DFT results

r2SCAN+rVV10 gives BaWSe4 (Pnma) a magnetic moment of 0.00 μB/atom.

r²SCAN gives AgGa₂NaO₄ (I4̄) a magnetic moment of 0.00 μB/atom.

vdW-DF2 gives Ga₂NiSe₄ (I4̄) a magnetic moment of 0.28 μB/atom.

r²SCAN gives Ge₂Li₂Pt (Immm) a magnetic moment of 0.00 μB/atom.

r²SCAN predicts that La₅Sb₂Te (P4/mmm) has a magnetic moment of 0.00 μB/atom.

v2-sregTM gives iron indium sulfide (I4̄) a magnetic moment of 0.57 μB/atom.

rev-vdW-DF2 gives Cl₄KOOs (C2/m) (-0.8% [010] uniaxial strain) a magnetic moment of 0.12 μB/atom.

r²SCAN predicts that Sr2CrTaO6 (Fm-3m) has a magnetic moment of 0.00 μB/atom.

r²SCAN predicts that Li₄O₆TcTi (C2) has a magnetic moment of 0.00 μB/atom.

r2SCAN+SOC gives hcp nickel (under +0.75% shear between [0001] and [11̄00]) a magnetic moment of 0.70 μB/atom. When unstrained Ni (Fm-3m) is measured, the saturation moment per atom is 0.6155 μB.

r2SCAN+U+rVV10 predicts that Ca₃Cl₈Mn (R3̄m) has a magnetic moment of 0.00 μB/atom.

r²SCAN predicts that Ca₃Fe₂Sn₇ (Cmmm) has a magnetic moment of 0.00 μB/atom.